r2SCAN+U+rVV10 and HSE06 gives CoSeO3·H2O (P21/c) a static permittivity of 6.2.

RS-DDH predicts that F6FeLi (R-3) has a computed band gap of 5.44 eV.

r2SCAN+rVV10 predicts that In2SnTe (I-42d) has an electrons' distance to the next band at their edge of 1.41 eV, a holes' least distance to the next band, among the states near their edge of 0.00 eV, a hole mass in the lightest direction of 0.46 mₑ, a hole mass in the heaviest direction of 0.50 mₑ, a distance from the holes' edge to the other spin's of 0.00 eV and a holes' distance to the next band at their edge of 0.03 eV.

DFT (r2SCAN) gives the Fe3Mn5 (110) surface (Cmmm) (outermost layer MnFe, subsurface Fe and, on the other side, outermost layer Fe, subsurface Mn) a mean surface energy of 2.16 J/m² and a mean tensile surface stress averaged over directions of 1.0 N/m.

DFT (r2SCAN) predicts that bismuth dioxide (BiO2) (C2/c) has a computed band gap of 1.65 eV. In experiments on it, the optical gap is 2.0 eV (at an unstated temperature).

DFT (r2SCAN) gives Zr2Cu5Zn12 (R-3m) a bulk modulus of 123 GPa.

r2SCAN+U+rVV10 shifted to the HSE06 gap predicts that Cl6KPbTi (Cc) has a refractive index at 589 nm (at 6° from c) of 1.92, a refractive index at 589 nm (nearly perpendicular to the bc plane) of 1.98 and a refractive index at 589 nm (along b) of 2.01.

DFT (r2SCAN) gives AgCaSr (C2/m) a field gradient Vzz (Sr) of -1.37 ×10²¹ V/m², a field gradient's asymmetry (Sr) of 0.96, a quadrupole coupling size (Sr) of 10.1 MHz, a highest NQR line (Sr) of 1.55 MHz, a field gradient Vzz (Ca) of 0.84 ×10²¹ V/m² and a field gradient's asymmetry (Ca) of 0.27.

DFT (r2SCAN) gives NbFe2Pd6 (C2/m) a net moment of 0.77 μB per atom.

r2SCAN+rVV10 predicts that As2Cs4O5 (Cm) has a hole mass (at 6° from a) of 1.9 m_e, a hole mass (along b) of 3.6 m_e and a hole mass (at 6° from the normal to the ab plane) of 4.3 m_e.

DFT (r2SCAN) gives O20SnTi9 (C2/m) a shear modulus of 102 GPa and a Young's modulus of 262 GPa.

DFT (r2SCAN) gives CdRhF6 (R-3) a shear modulus of 14.6 GPa, a Young's modulus of 37.5 GPa, a Poisson ratio of 0.29, a density of 4.99 g/cm³, a hydrostatic bulk modulus of 27.6 GPa and a universal anisotropy index of 4.2.

r2SCAN+rVV10 predicts that CuC6N2H4SCl (Ima2) has a mean Bader basin volume (Cu) of 14.0 Å³, a mean Bader basin volume (C) of 10.0 Å³, a mean Bader basin volume (N) of 12.9 Å³, a mean Bader basin volume (H) of 6.0 Å³, a mean Bader basin volume (S) of 20.1 Å³ and a mean Bader basin volume (Cl) of 30.4 Å³.

r2SCAN shifted to the HSE06 gap gives BiK3O4 (P-1) a refractive index at long wavelengths of 1.80, an electronic permittivity of 3.23, a refractive index at 589 nm of 1.87, a birefringence at long wavelengths of 0.077, a birefringence at 589 nm of 0.098 and a Abbe number of 13.

DFT (PBEsol) gives CN5V6 (Amm2) a lowest optical phonon at the zone centre (negative if imaginary) of 225.4 cm⁻¹, an electron-phonon coupling constant λ of 0.168 and an electrons' mean free path at 300 K of 15.43 nm.

r2SCAN+rVV10 shifted to the HSE06 gap predicts that C3H6N8 (P-1) has an onset of direct absorption at 1 per μm of 5.31 eV, a computed onset above band gap of 0.04 eV, an onset of direct absorption at 10 per μm of 5.36 eV, a direct absorption at 589 nm of 0.00 per μm and an efficiency of an ideal solar cell 0.5 μm thick by direct absorption of 0.0 %.

DFT (r2SCAN) predicts that MnNi5 (Cmmm) has an absorption of a small sphere in water (400 to 700 nm) of 14 μm²/μm³ and an absorption of a small sphere in water (700 to 1350 nm) of 4.2 μm²/μm³.

MACE-MPA-0 (machine-learned potential) gives Al4MoTi (Imma) an energy of formation of -0.31 eV per atom.

r2SCAN with HSE06 band edges gives a Ga(Al) center in Ag2AlGaO4 (P-3m1) (in equilibrium with the host's decomposition products) a formation energy with Fermi level in mid gap of 0.05 eV.

DFT (r2SCAN) predicts that V2MoFe (P4/mmm) has an energy of formation of -0.08 eV per atom.

DFT (r2SCAN) gives the As2CrTi (01-11) surface (P-3m1) (outermost layer Cr, subsurface 2 As) a moment within spheres of topmost atoms (Cr) of 3.46 μB.

DFT (r2SCAN) predicts that beryllium phosphorus nitride (BeP2N4) (R-3) (T/K = 600) has a cubic forces at classical thermal displacements percent of harmonic of 15, a four phonon percent of heat carrying phonons scattering of 4 and a tunnelling percent of conductivity of 3.

r2SCAN + spin-orbit coupling gives IrMn3Te8 (R-3m) a magnetic anisotropy constant of 1.44 MJ/m³, a magnetic anisotropy energy of 0.96 meV per magnetic atom, a magnetic anisotropy field of 11 T, a magnetic hardness parameter of 4.23, a bound on the energy product of 20 kJ/m³ and a spin magnetisation of 0.32 T.

DFT (r2SCAN) predicts that the La2MoO6 (10-12) surface (P-3c1) has a surface energy of 0.57 J/m².